DFT results

We ran DFT (r2SCAN) on platinum tetrafluoride (PtF$_{4}$) in P2$_{1}$2$_{1}$2$_{1}$, #19 and found that its energy above hull is 49 meV/atom, its cohesive energy is 3.23 eV/atom, its density is 7.20 g/cm³ and its formation energy with spin-orbit coupling is -1.422 eV/atom. When PtF4 (Fdd2) is measured, the density is 7.08 g/cm³ and the formation enthalpy is -681.2 kJ/mol (at 298 K, by solution calorimetry).
When mobile electrons in NaNiIO$_{6}$ in P312, #149 is calculated with r²SCAN with spin–orbit coupling, the highest power factor over relaxation time (300 K) is 13 ×10¹⁰ W/(m K² s), the highest power factor over relaxation time (600 K) is 20 ×10¹⁰ W/(m K² s) and the highest power factor over relaxation time (900 K) is 20 ×10¹⁰ W/(m K² s).
We ran r²SCAN+rVV10 on C3H7ClFN in P21/c and found that its bulk modulus is 17 GPa.
We ran hybrid DFT (HSE06) on an In-for-Sn substitution in alpha-tin monoxide (remark: shallow levels aren't counted) and found that its only stable charge is -1 e.
We ran hybrid DFT (HSE06) on CaMg$_{2}$FeH$_{8}$ in P$\bar{3}$m1, #164 and found that its theoretical band gap is 3.58 eV.
We ran hybrid DFT (HSE06) on CrI2Br in C2/m and found that its theoretical least direct gap is 1.96 eV and its theoretical band gap with spin-orbit coupling is 1.72 eV.
We ran r²SCAN+rVV10 on C6H5IN2O2 in P-1 and found that its bulk modulus is 16 GPa.
We ran DFT (r2SCAN) on Sr3Ni4Cu2P6 in Immm and found that its interband ε2 (3 eV) is 6.1 and its interband ε2 (5 eV) is 7.0.